Computed values

According to r²SCAN, BaMnO2 (Imma) has a V/N of 16.4 Å³/atom.
According to LDA, Ge2SiC (P-4m2, No. 115) (at 3 GPa) has a V/N of 15.6 Å³/atom.
At the r2SCAN+SOC level, WLaF6 (Fm-3m, No. 225) shows a V/N of 21.0 Å³/atom.
At the r²SCAN level, U2SbTe (P4/mmm, No. 123) shows a V/N of 32.2 Å³/atom.
According to r²SCAN, Mo2LiSbO8 (C2/c, No. 15) has a V/N of 12.2 Å³/atom.
According to SevenNet-0+D3(BJ) (machine-learned potential), CdI2-type nickel dioxide (+1.6% uniaxial strain along [1-100]) has a V/N of 9.8 Å³/atom.
At the r²SCAN level, Ag2CdGeSe2Te2 (Fmm2) shows a V/N of 29.3 Å³/atom.
According to r²SCAN, cadmium orthogermanate (I-42d, No. 122) has a V/N of 14.5 Å³/atom. Experiment gives Cd2GeO4 (Pnma) a volume of 13.54 Å³/atom (diffraction).